First-principles data

| Compound | Symmetry | System | Functional | Bulk modulus [GPa] | observed |
|---|---|---|---|---|---|
| Sc3Se | Cmcm | - | r²SCAN | 73 | - |
| hexagonal Y3CuGa2Al3 intermetallic | P-62m | - | r²SCAN | 86 | - |
| orthorhombic TiWTaC3 (titanium tungsten tantalum carbide) | Imm2 | - | GGA-PBEsol | 336 | - |
| monoclinic Ag4Au2TaNbSe7S | Pm | - | GGA-PBEsol | 29 | - |
| W2RuPt | P4/mmm | on the lattice of W2RuNi | PET-OMat-S (machine-learned potential) | 410 | - |
| tetragonal Sr2CrPt4Ge3 (strontium chromium platinum germanide) | P-4m2 | - | r²SCAN | 109 | - |
| ReO3-type scandium fluoride | - | - | LAK | 101 | bulk modulus 60 GPa (powder, high-pressure diffraction in silicone oil) |
| tetragonal VFeGa intermetallic | I4mm | - | r²SCAN | 128 | - |
| AlN (aluminum nitride) | - | - | r²SCAN | 212 | bulk modulus 201 GPa |
| orthorhombic TiVCr intermetallic | Imma | - | r²SCAN | 182 | - |
| triclinic Cu2Mg7O9 (copper magnesium oxide) | P-1 | - | r²SCAN | 162 | - |
| O'3-NaNiO2 | C2/m | - | r²SCAN | 131 | bulk modulus 119.6 GPa (monoclinic Jahn-Teller distorted layered, 290 K, high-pressure neutron powder diffraction) |
| hexagonal Ba3In2Sn2Br2 (barium indium tin bromide) | P6_3/mmc | - | GGA-PBEsol | 32 | - |
| tetragonal Nb4W5 intermetallic | I4/mmm | - | r²SCAN | 250 | - |
| tetragonal CsThIr4Ge4 (cesium thorium iridium germanide) | P4/nmm | - | r²SCAN | 63 | - |
| Pd5In3 | Pbam | - | r²SCAN | 143 | - |